formula, source, cell volume [Å³]
"CsAuSe (Cmcm, Z = 4, diffraction)", lab-measured, 424.1
"Ti (P6/mmm, 3 atoms per cell, 300 K, X-ray diffraction)", lab-measured, 52.3
"Hf2Ge (CuAl2 type, I4/mcm, Z = 4)", lab-measured, 232.5
"LaCd3P3 (hexagonal ScAl3C3-type, P63/mmc, 14 atoms per cell, 300 K, powder X-ray diffraction)", lab-measured, 336.3
"PbO (tetragonal, P4/nmm, Z = 2)", lab-measured, 79.4
"Au (fcc, Fm-3m, 4 atoms per cell)", lab-measured, 67.92
"RbSmMo2O8 (Pbcn, 48 atoms per cell, 300 K, diffraction)", lab-measured, 778.2
"Co3TeO6 (C2/c, 120 atoms per cell, 292 K, diffraction)", lab-measured, 1354
"Ho7Co6Sn23 (Ho7Co6Sn23 type, P-3m1, Z = 1)", lab-measured, 786.6
"Ce2Mn3Cu9P7 (P-6, 21 atoms per cell, 173 K, diffraction)", lab-measured, 312.6
"Ti3SiC2 (Ti3SiC2 type, P63/mmc, 12 atoms per cell)", lab-measured, 144
"ReCr2O6 (trirutile, P42/mnm, 18 atoms per cell)", lab-measured, 184